DFT results

Task: estimate the rev-vdW-DF2 result for Ti2PSe2 (R-3m).
Answer: mean atomic volume 18.9 Å³/atom

Q: What does PBEsol give for C15 GdIr2?
A: The mean atomic volume is 17.7 Å³/atom.
Experimentally, it has a volume of 17.93 Å³/atom (diffraction).

Task: estimate the PET-OMat-S (machine-learned potential) result for the calcium zinc aluminum germanide Ca3ZnAl3Ge2 (P-62m).
Answer: mean atomic volume 21.1 Å³/atom

Q: What does rMS-RPBEl give for In2Al3As5 (I-4m2) (at 3 GPa)?
A: The mean atomic volume is 24.5 Å³/atom.

Task: estimate the r²SCAN result for a random alloy of Ti2Ga0.5Sn0.5C (P63/mmc).
Answer: mean atomic volume 14.2 Å³/atom

Q: What does HSE06 give for Cu2In3Si2 (C2/m) (remark: doubtful: it relaxed to a cell whose proportions differ from the given one's by over 8%)?
A: The mean atomic volume is 18.9 Å³/atom.

Q: What does PET-OMat-S (machine-learned potential) give for intermetallic WPt2Co (Cmcm)?
A: The mean atomic volume is 14.3 Å³/atom.

Task: estimate the r2SCAN+rVV10 result for the titanium tin platinum selenide TiSnPtSe6 (P312).
Answer: mean atomic volume 24.2 Å³/atom

Task: estimate the r²SCAN result for intermetallic MgRh5Al6 (Immm).
Answer: mean atomic volume 13.7 Å³/atom

Task: estimate the r²SCAN result for ThCr2Si2-type NpCo2Si2 (remark: not the ground state).
Answer: mean atomic volume 14.6 Å³/atom

Task: estimate the MACE-MPA-0+D3(BJ) (machine-learned potential) result for the indium copper oxide InCu3O2 (P2) (remark: doubtful: it relaxed to a cell whose proportions differ from the given one's by over 8%).
Answer: mean atomic volume 14.7 Å³/atom

Task: estimate the r²SCAN result for Mg6CuIn2 (P-62m).
Answer: mean atomic volume 20.9 Å³/atom

Task: estimate the r²SCAN result for UMn4Al8 (I4/mmm).
Answer: mean atomic volume 15.6 Å³/atom
Measurements on it find a volume of 15.17 Å³/atom (diffraction).

Task: estimate the r²SCAN result for CuAu II.
Answer: mean atomic volume 14.6 Å³/atom
When it is measured, the volume is 14.44 Å³/atom (diffraction).

Task: estimate the BEEF-vdW result for intermetallic Ru3AgNi2 (P3m1).
Answer: mean atomic volume 13.8 Å³/atom

Q: What does MACE-MPA-0+D3(BJ) (machine-learned potential) give for the barium strontium magnesium germanide Ba4Sr3MgGe4 (Pm) (ε_biax = +2.25% in the (001) plane)?
A: The mean atomic volume is 33.9 Å³/atom.

Q: What does r²SCAN give for LiS (P63/mmc) (+1.5% biaxial strain in the (0001) plane)?
A: The mean atomic volume is 16.7 Å³/atom.

Task: estimate the r²SCAN result for intermetallic Y4AgZn (P4/mmm).
Answer: mean atomic volume 27.0 Å³/atom

Q: What does r2SCAN+rVV10 give for the silver niobium vanadium sulfide AgNb3VS8 (R3m)?
A: The mean atomic volume is 18.6 Å³/atom.

Q: What does r2SCANh give for MoSb14O24 (P1)?
A: The mean atomic volume is 18.2 Å³/atom.

Task: estimate the r²SCAN result for the potassium sodium ruthenium fluoride KNaRuF6 (P-31c).
Answer: mean atomic volume 16.8 Å³/atom

Q: What does r2SCAN+rVV10 give for the sodium lead uranium sulfide Na2Pb3US6 (C2/m)?
A: The mean atomic volume is 24.6 Å³/atom.

Task: estimate the r²SCAN result for Ca2La3Ge5 (C2221).
Answer: mean atomic volume 26.7 Å³/atom

Q: What does r²SCAN give for the strontium iridium tin nitride Sr2IrSnN2 (Pmmm)?
A: The mean atomic volume is 19.7 Å³/atom.

Q: What does r²SCAN give for Ag3PSe4 (Pmn2_1)?
A: The mean atomic volume is 24.4 Å³/atom.

Task: estimate the r²SCAN result for CdAlGe3Si3AsSe (R3m).
Answer: mean atomic volume 22.8 Å³/atom

Q: What does r2SCAN+rVV10 give for Pu3Cl7F (Cm)?
A: The mean atomic volume is 29.2 Å³/atom.

Task: estimate the PBEsol result for RbAlP (C2/m) (-1.6% uniaxial strain along [010]).
Answer: mean atomic volume 25.0 Å³/atom

Q: What does r2SCAN+rVV10 give for Ga4Se3S (P63mc)?
A: The mean atomic volume is 23.8 Å³/atom.

Q: What does HSE06 give for the indium oxide InO (I4/mmm)?
A: The mean atomic volume is 18.2 Å³/atom.

Q: What does MACE-MPA-0 (machine-learned potential) give for the vanadium cobalt silicide V5CoSi2 (P-4m2) (+1.2% axial strain in the [110] direction)?
A: The mean atomic volume is 12.4 Å³/atom.

Q: What does LDA give for CsNa2BN2 (I4/mmm)?
A: The mean atomic volume is 15.6 Å³/atom.